First-principles data

Sr<sub>3</sub>Bi<sub>2</sub>Te<sub>2</sub>S<sub>4</sub> (R-3m, rhombohedral) / HSE / calculated minimum direct band gap 1.56 eV
3R-MoSe<sub>2</sub>, atomically thin sheet, 3 layers / MACE-MPA-0+D3(BJ) (machine-learned potential) / energy of cleavage 0.5 J m⁻²
Zr10Fe10Si10H9 (P-4) / r²SCAN / E<sub>form</sub> -0.6 eV atom⁻¹
CsCl-type LuCd (Pm-3m, cubic) / LDA / density of electronic states g(E) within roughly 0.2 eV on either side of the Fermi level 0.833 states/eV per atom / mean Fermi velocity ⟨v<sub>F</sub>⟩ 4.248 10⁵ m/s
Sc<sub>4</sub>AlN<sub>5</sub>(100) surface (C2/m, monoclinic), 9.1 Å film / GGA-PBE / avg. NN distance r<sub>NN</sub> 2.048 Å / geometric slab thickness excluding atomic radii 7.749 Å / shortest interatomic contact 1.881 Å
BaCuSb (P6<sub>3</sub>/mmc, hexagonal) / r²SCAN / crystallographic density D<sub>x</sub> 6.11 g/cm^3 / E<sub>coh</sub> 3.67 eV atom⁻¹ / DOS at E<sub>F</sub> 0.05 per eV per atom
NbGeSb (P4/nmm, tetragonal) / r²SCAN / crystallographic density D<sub>x</sub> 8.31 g/cm^3 / E<sub>coh</sub> 4.66 eV atom⁻¹ / DOS at E<sub>F</sub> 0.234 per eV per atom
Mn<sub>2</sub>O<sub>3</sub> (R-3, rhombohedral), double counting: fixed, kelvin: 600 / PBEsol+DMFT at 600 K with a fixed double counting, paramagnetic / E<sub>g</sub> (DMFT, paramagnetic) 0.0 eV / largest persistent on-site moment along one axis in the paramagnetic DMFT solution 3.9 μ_B / maximum instantaneous local moment along a single axis (DMFT) 4.05 μ_B; vs measured: Mn2O3 (ζ, perovskite, P-1): band gap 0.45 eV (direct)
TlCrS<sub>2</sub> (P-3m1, trigonal) / r²SCAN+rVV10 / atomic volume 21 Å3/atom; vs measured: TlCrS2 (R3m): volume 19.80 Å³/atom (diffraction)
L12 Pd3Pt (Pm-3m) / GGA-PBEsol / Debye temperature from elastic wave velocities 280.8 K
Li<sub>2</sub>Fe<sub>3</sub>MoO<sub>8</sub> (C2, monoclinic) / r²SCAN+U / maximum local magnetic moment 3.95 μ_B / saturation magnetization 0.08 T / magnetic energy difference ΔE = E<sub>other</sub> − E<sub>FM</sub> (lowest-energy other order) -8 meV per magnetic atom
Tl<sub>3</sub>NbSe<sub>4</sub> (I-43m, cubic) / r²SCAN+rVV10 / calculated minimum direct band gap 2.18 eV